Simulation summary

Experiment gives RbLiO (Pnma) a volume of 17.11 Å³/atom (diffraction). With DFT-r2SCAN, we obtain for tetragonal RbLiO (P4/nmm, #129) a V/N of 15.6 Å^3/atom.
Calculations on a trigonal TaMoN2(10-10) slab (P-3m1, #164) (10.0 Å thick film) with PET-OMAD-S (machine-learned potential) yield a surface formation energy of 1.93 J/m².
With DFT-HSE06, we obtain for monoclinic RbTeO2F (Cm, #8) a computed direct band gap of 3.79 eV.
Calculations on monoclinic RhSbAs (P2_1/c, #14) (gap: own, wavelength: 589, thickness: 500) with r²SCAN with independent particles and r²SCAN's gap, at long wavelengths yield a long-wavelength refractive index (IPA) of 5.08 and an independent-particle birefringence Δn in the long-wavelength limit of 0.476.
With DFT-r2SCAN, we obtain for trigonal potassium aluminum double tungstate (P-3m1, #164) a V/N of 15.7 Å^3/atom.
With DFT-r2SCAN, we obtain for rhombohedral Na2BeSbH (R3m, #160) a V/N of 19.5 Å^3/atom.
Calculations on rhombohedral LiScS2 (R-3m, #166) with r²SCANh yield a net spin moment of 0.00 μ_B/atom.
Calculations on rhombohedral RbBiO2 (R-3m, #166) with DFT-r2SCAN yield a high-frequency dielectric constant ε_∞ of 5.02, a wavenumber of the softest optical phonon of -101 cm^-1 and a maximum zone-center phonon frequency with LO-TO splitting of 419 cm^-1.
With r²SCAN+rVV10, we obtain for orthorhombic K2PdBi2 (Cmmm, #65) a V/N of 32.5 Å^3/atom.
Calculations on Pr2O2Se (P-3m1) (temperature: 300) with Boltzmann equation in r²SCAN yield a BTE-calculated mean phonon thermal conductivity κ_ph at 300 K using the r²SCAN functional of 13.25 W/(m·K), a lattice thermal conductivity along the least conductive direction at 300 K (r2SCAN) of 10.14 W/(m·K), a r2SCAN anisotropy ratio (max/min) of the lattice thermal conductivity κ_L at 300 K of 1.5, a r2SCAN average phonon linewidth-to-frequency ratio at 300 K of 1.3 % and an off-diagonal share of the lattice thermal conductivity at 300 K from r2SCAN Boltzmann transport of 1 %.
With r²SCAN+U, we obtain for MnW2O7 (R-3) a max. atomic moment of 4.23 μB, a spontaneous magnetization of 0.00 T and an energetic preference for ferromagnetism over the lowest-lying alternative ordering of -2 meV per magnetic atom.
With DFT-PBEsol, we obtain for cubic Hf2ReOs (Fm-3m, #225) a net spin moment of 0.00 μ_B/atom.